r²SCAN+rVV10 run on La₄GeAs₂S (space group P2/m) finished: average QTAIM charge of La = 1.63 e, average QTAIM charge of Ge = -1.73 e, average QTAIM charge of As = -1.68 e, average QTAIM charge of S = -1.43 e
r²SCAN run on Ni₂ZnP₂ (space group C2/m) finished: L* = 75, CIELAB a* = 0.00, CIELAB b* = 2, CIELAB chroma C* = 2
r²SCAN+rVV10 run on CsCl₄ (space group P2₁/c) finished: shear modulus of elasticity = 5.2 GPa, elastic modulus (E) = 13.6 GPa, Poisson's ratio = 0.32, theoretical density = 2.95 g cm⁻³, bulk modulus B = 12.1 GPa, universal anisotropic index = 2.5
r²SCAN run on Zn₃S₂Te (space group I-4m2), +3.6% equibiaxial strain in (001), other strain components zero finished: strain energy per atom = 24.08 meV atom⁻¹, average in-plane normal stress (+ tensile, − compressive) = 4.581 GPa
G₀W₀@r²SCAN, before the exciton run on InAl2N3 (space group Cmc21) finished: calculated Eg (G0W0, no excitonic correction) = 3.91 eV
r²SCAN run on MgIr₃(SO₄)₆ (space group R3) finished: shear modulus of elasticity = 38.6 GPa, elastic modulus (E) = 97.1 GPa, Poisson's ratio = 0.26, theoretical density = 4.58 g cm⁻³, bulk modulus B = 67.0 GPa, universal anisotropic index = 0.70
r²SCAN run on YbAuIn₂ (space group Cmcm) finished: unit-cell parameter a = 4.550 Å, cell parameter along the c axis = 7.570 Å, theoretical density = 10.74 g cm⁻³, ⟨dNN⟩ = 2.888 Å, average distance between Au and its 9 nearest neighbours = 2.958 Å; vs experiment: a = 4.559, b = 10.764, c = 7.552 Å (diffraction, on the paper's own axes)
GLLB-SC run on PbZn₃Se₂Te₂ (space group Cm) finished: calculated lowest direct bandgap = 1.842 eV
r²SCAN run on NaNdGa₄S₈ (space group Fddd) finished: minimum gallium–sulfur bond distance d_min = 2.25 Å, minimum neodymium–sulfur bond distance d_min = 2.98 Å, minimum sodium–sulfur bond distance d_min = 3.05 Å
r²SCAN run on Mg6Ir2Zn (space group P42/mnm) finished: imaginary part of the interband dielectric function at 3 eV = 13, imaginary part of the interband dielectric function at 5 eV = 5.1
r²SCAN run on Ca₂ZnPb (space group Fm-3m) finished: total DOS at the Fermi energy calculated with SOC = 0.12 per eV per atom
r²SCAN run on PtAlSi (space group P4/nmm) finished: calculated band gap = 0.00 eV
r²SCAN+rVV10 run on hexagonal Co (0001) deposited on orthorhombic V₃B₄ (001) finished: minimum atom–atom distance between film and substrate = 2.35 Å, CPD = 0.939 eV
r²SCAN run on V₂Ni₉Sn (space group P4/mmm) finished: reflectivity for light of wavelength 450 nm = 66 %, reflectivity for light of wavelength 550 nm = 66 %, reflectivity for light of wavelength 633 nm = 69 %, reflectivity for light of wavelength 650 nm = 69 %
GGA-PBEsol run on Sr₂CuF₆ (space group Cmce), uniaxial [100] strain of +1% finished: highest spin moment of any atom = 0.701 μ_B, strain energy per atom = 0.358 meV atom⁻¹, σ (uniaxial, tension positive) = 0.951 GPa
r²SCAN+rVV10 run on La₆PtTe₂ (space group P-62m) finished: average QTAIM charge of La = 0.87 e, average QTAIM charge of Pt = -2.14 e, average QTAIM charge of Te = -1.54 e
GGA-PBEsol run on CrCoPt₂ (space group P4/mmm) finished: spin-resolved e-ph coupling parameter λ (minority spin) = 0.037, transport e-ph coupling strength of minority-spin electrons = 0.039
r²SCAN run on LaYO₂(CN₂) (space group P3m1) finished: hole effective mass in the ab plane = 10 mₑ, c-axis hole mass mh,c = 0.87 mₑ
r²SCAN run on K₈P₂Po (space group Immm) finished: r²SCAN bandgap excluding SOC = 0.87 eV
HISS run on In3GaP3Sb (space group R3m) finished: V/N = 25.9 Å^3/atom
HSE run on LiTiF₅ (space group C2/c), F self-interstitial (Fᵢ) (remark: further charges may be stable) finished: transition level ε(+1/−1) measured from the VBM = 2.01 eV, transition level ε(+1/−1) measured down from the CBM = 4.36 eV
r²SCAN run on Mg2C3 (space group C2/m) finished: bulk modulus = 117 GPa; vs experiment: bulk modulus = 103 GPa (β, monoclinic)
r²SCAN run on RaMoO₄ (space group I4₁/a) finished: conduction-band effective mass = 2.30 mₑ
r²SCAN run on alpha-Si₃N₄ (space group P31c) finished: vib. free energy (50 K) = 116 meV atom⁻¹, vib. free energy (100 K) = 116 meV atom⁻¹, vib. free energy (200 K) = 113 meV atom⁻¹, vib. free energy (298 K) = 107 meV atom⁻¹, vib. free energy (600 K) = 60 meV atom⁻¹, vib. free energy (1000 K) = -49 meV atom⁻¹